Compound	Symmetry	System	measured	Functional	Remark	Result
PtZrGe	F4̄3m	-	-	SCAN	without LO-TO splitting	highest optical phonon frequency at Γ 221 cm^-1
(110) Al₂NiRh surface	P4/mmm	6.3 Å film	-	PBE	-	DOS within ~0.2 eV of E_F 0.486 states/eV per atom
AlI3	P21/c	-	-	HSE06	-	theoretical bandgap energy 3.99 eV
InNaO₂	R3̄m	+1.2% biaxial strain in the (0001) plane	-	LDA	-	V/N 12.2 Å³/atom
Co₃SiP₅	Pmn2₁	no spin	-	r2SCAN	-	V/N 12.9 Å³/atom
Cu3GaSe4	P-4m2	-	-	PBEsol	-	magnetic moment 0.00 μ_B/atom
AlBN₂	P4̄m2	+1% biaxial strain in the (110) plane	-	PBEsol	-	hole effective mass m_h* harmonically averaged over directions 0.689 mₑ; Hill shear modulus 175.6 GPa; E_Hill 428.9 GPa; energy relative to the unstrained structure 2.205 meV atom⁻¹; mean in-plane stress σ_∥ (positive = tensile) 4.396 GPa
wurtzite ZnO	-	+2.25% biaxial strain in the (0001) plane, other dimensions held	unstrained ZnO (wurtzite, P63mc): band gap = 3.37 eV (bulk)	PW91	-	theoretical direct band gap 0.794 eV
Mg₂Si	Fm3̄m	+2.4% uniaxial strain along [111]	-	rSCAN	-	energy relative to the unstrained structure 4.246 meV atom⁻¹; σ (uniaxial, tension positive) 2.638 GPa
GaCuS₂	R3̄m	-	GaCuS2 (chalcopyrite, I-42d): band gap = 2.38 eV (298 K)	WC	-	theoretical bandgap energy 0.49 eV
VO₂	P2₁	-	VO2 (P21/c): volume = 9.84 Å³/atom (diffraction)	r2SCAN+U	-	V/N 9.8 Å³/atom
ordered MnTe₀.₅Se₀.₅	R3̄m	-	-	r2SCAN	-	enthalpy of formation -0.69 eV per atom
Al₄ZnMgO₈	F4̄3m	-	-	rigid-ion Morse (force field)	-	incompressibility 219 GPa
Zr₂CN	P4/mmm	-	-	PBE	-	DOS within ~0.4 eV of E_F 0.252 states/eV per atom
ZrBiF₇	Cmcm	-	-	HSE06	-	theoretical smallest direct gap 6.58 eV
InNaSe₂	R3̄m	+2.4% biaxial strain in the (0001) plane	unstrained InNaSe2 (R-3m): a = 3.972, c = 20.89 Å (powder, X-ray diffraction)	PBEsol	-	lattice parameter along the a axis 4.064 angstrom; unit-cell edge length c 20.48 angstrom; ρ_calc 5.028 g/cm^3; average distance from each atom to its closest neighbor 2.847 angstrom; shortest In–neighbor distance in the first coordination shell 2.788 angstrom; d_max from In to its first coordination shell 2.788 angstrom